Calculated properties

TM gives NbRh in P4/mmm a volume per atom of 15.5 Å3/atom. As measured, NbRh (P4/mmm) has a volume of 15.38 Å³/atom (diffraction).
LDA gives Ca2CoNi3P4 in P-4m2 (remark: doubtful: the smearing may have much effect on the result) a density of electronic states g(E) within roughly 0.2 eV on either side of the Fermi level of 0.744 states/eV per atom and a highest spin magnetic moment among all atomic sites of 0.024 μB.
r2SCAN gives LiTeF5 in Cc, #9 a density-of-states mass of conduction electrons of 2.3 m0, a N_c at 300 K of 8.5e+19 cm^-3, an energy separation to the next conduction band of 0.34 eV, an effective hole mass of 7.3 m0, an effective hole mass for density of states calculations of 7.0 m0 and a VB effective density of states at 300 K of 4.7e+20 cm^-3.
r2SCAN+rVV10 predicts that LiIn2PaTe4 in P2/m, #10 has a density of states at the Fermi level of 0.15 per eV per atom.
r2SCAN+U+rVV10 gives CsMn2SnBr8 in P-3 an electron eff. mass (ab plane) of 0.51 m0 and a c-axis electron effective mass of 0.26 m0.
r2SCAN gives Ti2Al in Cmcm a 3d-projected local density of states at the Fermi level per eV per titanium atom of 0.75 and a 3p-projected local density of states at the Fermi level per eV per aluminum atom of 0.15.
r2SCAN+rVV10 with HSE06 band edges gives the ZnGa2O4(110) [Fd-3m]/GaAs(110) [F-43m] interface a valence-band edge of ZnGa2O4 above that of GaAs of -3.28 eV and a conduction-band edge of ZnGa2O4 above that of GaAs of -0.165 eV.
HSE06 predicts that a Nb atom occupying a Ge site in amorphous GeO2 (mean across sites) (remark: this method failed its lab check; a learned potential made the glass) has an effective correlation energy U_eff at q = 0 of -0.05 eV.
r2SCAN predicts that a neutral La-on-Pd antisite (site 3 of 3) in Ca3La3Pd4 in C2 (30-atom cell) has a density of electronic states g(E) within roughly 0.4 eV on either side of the Fermi level of 0.790 states/eV per atom.
r2SCAN with HSE06 band edges gives interstitial Tl in Tl3BS3 in P21/m, #11 (at the defect's most favorable μ limit) (remark: From another starting structure this defect rearranged the whole cell, so a lower form exists, its energies are upper limits, and its levels may be wrong) a formation energy with the Fermi level at midgap of 1.02 eV.
HSE06+D3(BJ) gives Ga2Si4O11 in P-1, #2 a wavenumber of the lowest-lying optical phonon at the Brillouin zone centre (negative if imaginary) of -144.6 cm-1.
G₀W₀@r2SCAN (with r2SCAN's spin-orbit coupling added) predicts that GaThSe3 in R-3 has a calculated spin-orbit-corrected G0W0 minimum direct gap of 2.13 eV and a lowest direct bandgap relative to the fundamental bandgap (one-shot GW with spin-orbit interaction) of 0.09 eV.
r2SCAN+rVV10 and r2SCAN predicts that CdZnTe2 in P3m1, #156 has a maximum longitudinal piezoelectric coefficient e_33* of 0.17 C/m², a largest longitudinal piezoelectric modulus d of 5.0 pC/N, a highest piezoelectric d constant for shear deformation of 9.6 pC/N, a magnitude of d_h of 0.8 pC/N, a maximum longitudinal piezoelectric voltage coefficient of 54.6 mV m/N and a maximum thickness-mode electromechanical coupling coefficient k_t² of 0.5 %.
r2SCAN with HSE06 band edges predicts that Pt5Ga3/AlP(001) (remark: this method failed its lab check) has a Schottky barrier Φ_n of 0.69 eV and a Schottky barrier Φ_p of 1.57 eV.
r2SCAN predicts that V_Ni-mediated Pd_Ni diffusion in orthorhombic nickel monosilicide in Pnma, #62 has a 3D migration barrier of 2.58 eV and a maximum saddle-point energy of jumps in which the solute moves of 1.98 eV.
r2SCAN gives NbRuRhSn in I-4m2, #119 a dip position in the reflection spectrum of 740 nm and a dip reflectivity R_dip of 52 %.